Ba4PdP2 (barium palladium phosphide) (No. 122) by r2SCAN+rVV10 -> net magnetic moment μ 0.00 μB per atom
La2Sn2O7 (Fd-3m) by r2SCAN -> net magnetic moment μ 0.00 μB per atom
V2TiWS8 (Pmm2) by HISS -> net magnetic moment μ 0.17 μB per atom
dolerophanite (copper oxysulfate) by r2SCAN -> net magnetic moment μ 0.00 μB per atom [expt.: CuS0.5O2.5 (alloy, C2/m): saturation moment per atom = 0.0575 μB (along b, 1.5 K, neutron diffraction)]
MnIr4Al3 (I4/mmm) by r2SCAN -> net magnetic moment μ 0.00 μB per atom
Sr-Sn-Bi compound Sr5Sn2Bi (No. 140) by PBEsol (remark: the magnetic order is undecided) -> net magnetic moment μ 0.04 μB per atom
BaTaF6 (R-3) by r2SCAN -> net magnetic moment μ 0.00 μB per atom
Ra3Tc2O9 (radium technetium oxide) (No. 166) by r2SCAN -> net magnetic moment μ 0.14 μB per atom
Hf7Zr8GeO32 (No. 121) by HSE06 -> net magnetic moment μ 0.00 μB per atom
magnesiocoulsonite (MgV2O4), +1.6% uniaxial strain along [001], other dimensions held by PBEsol (remark: not the ground state) -> net magnetic moment μ 0.55 μB per atom
Ti-V-Cr compound Ti2V3Cr (No. 166) by r2SCAN -> net magnetic moment μ 0.33 μB per atom
RuCu3Si3 (ruthenium copper silicide) (No. 164) by r2SCAN -> net magnetic moment μ 0.00 μB per atom
Ba8Mo8O23 (barium molybdenum oxide) (No. 139) by r2SCAN -> net magnetic moment μ 0.02 μB per atom
Li3CrNp2Se6 (lithium chromium neptunium selenide) (No. 12) by r2SCAN -> net magnetic moment μ 0.92 μB per atom
La-Co-Al compound La2Co2Al (No. 15) by r2SCAN -> net magnetic moment μ 0.00 μB per atom
BaCa3Ni (Pm-3m) by r2SCAN -> net magnetic moment μ 0.08 μB per atom